Zr2MnB6 [Pbam] / r2SCAN / density 5.91 g/cm³ / energy above competing phases 17 meV/atom / cohesive energy 6.56 eV/atom / states at Fermi level 0.15 per eV per atom
C12H8Br2O [Ccc2] / r2SCAN+rVV10 / formation energy -0.03 eV per atom
Zr3Sn [Pm-3m] / r2SCAN / electrons per atom (filled shells, Zr 4d) 3.1 / band centre from the Fermi level (filled shells, Zr 4d) -1.63 eV / electrons per atom (filled shells, Sn 5s) 1.3 / band centre from the Fermi level (filled shells, Sn 5s) -8.23 eV / electrons per atom (filled shells, Sn 5p) 3.1 / band centre from the Fermi level (filled shells, Sn 5p) -3.06 eV
Ca2Pt4SnSi3 [P-4m2] / r2SCAN / shear modulus 35.3 GPa / Young's modulus 97.2 GPa / Poisson ratio 0.38 / density 9.55 g/cm³ / hydrostatic bulk modulus 128 GPa / universal anisotropy index 1.2
Pd2Cu3Zn4 [C2/m] / r2SCAN / colour CIELAB (L*) 88 / colour CIELAB (a*) 2 / colour CIELAB (b*) 22 / colour CIELAB (C*) 22
Nb2Ru3Zn [Cmmm] / r2SCAN / permittivity at 633 nm (ε1) 23 / permittivity at 633 nm (ε2) 33
LiAgGa2S4 [I-42m], under biaxial strain of -1.2% in the (001) plane / r2SCAN / volume 20.4 Å³ per atom
NaCl-type AgI / r2SCAN / formation energy -0.27 eV per atom; vs measured: AgI (phase not stated): formation enthalpy = -61.84 kJ/mol (298 K)
CaLa2Zn2 [P4/mbm] / r2SCAN / shear modulus 15.5 GPa / Young's modulus 40.8 GPa / Poisson ratio 0.32 / density 5.07 g/cm³ / hydrostatic bulk modulus 36.9 GPa / universal anisotropy index 0.24
Cu4SnP10 [R3m] / r2SCAN (remark: without LO-TO splitting) / highest zone-center phonon 494 cm⁻¹
Ca3PuN4 [P2/c] / r2SCAN / volume 14.6 Å³ per atom
PdSbTe [P2_1/c] / r2SCAN+rVV10 / absorption of a small sphere in water (400 to 700 nm) 14 μm²/μm³ / absorption of a small sphere in water (700 to 1350 nm) 5.6 μm²/μm³
ordered LiSr0.5Ca0.5GaN2 [P-1] / r2SCAN+U ΔSCF, scaled to measurement / estimated energy of Ce³⁺'s lowest 4f-5d absorption 2.06 eV
full-Heusler Fe2HfSi / r2SCAN / calculated band gap 0.76 eV
La6Au3N2 [I4/mmm] / r2SCAN / electrons per atom (filled shells, N 2p) 3.9 / band centre from the Fermi level (filled shells, N 2p) -3.01 eV
Ag2Al2TeSe3 [C2] / a photodiode's simulation (drift-diffusion, with HSE06's gap and AMSET on r2SCAN's bands) / photodiode bandwidth 11.50 GHz / bandwidth-efficiency product 11.50 GHz / saturation current density 486.5 A/cm² / quantum efficiency at 355 nm 100 %
low-temperature La2WO6, carbon on the oxygen site, Wyckoff site 4a, (x, y, z) = (0.17, 0.3, 0.25), atomic chemical potentials minimizing the defect formation energy / r2SCAN with HSE06 band edges (remark: further charges may be stable) / formation energy with Fermi level at valence band top (charge -2) 9.74 eV
K3OsBr2F6 [C2/m] / r2SCAN / mean Bader charge (K) 0.88 e / mean Bader charge (Os) 2.76 e / mean Bader charge (Br) -0.82 e / mean Bader charge (F) -0.62 e
BiFeO3 [C2/c] / r2SCAN+U / bulk modulus 118 GPa; vs measured: BiFeO3 (R3c): bulk modulus = 100 GPa (powder, synchrotron XRD in a diamond anvil cell at room temperature)
AgCO2F2 [P2_1/c] / r2SCAN / formation energy -1.33 eV per atom
NaBC [P6_3/mmc] / LDA / volume 9.1 Å³ per atom
Eu3S4 [I-43d] / rev-vdW-DF2 / formation energy -2.10 eV per atom
Ca4AlSn3 [I4/mcm] / r2SCAN / wavelength (dip in reflectance) 720 nm / reflectance (dip in reflectance) 45 %
Ag2ZnSiO4 [Pc], -1.5% biaxial strain in the (001) plane / r2SCAN / lowest optical phonon at the zone centre (negative if imaginary) 37.65 cm⁻¹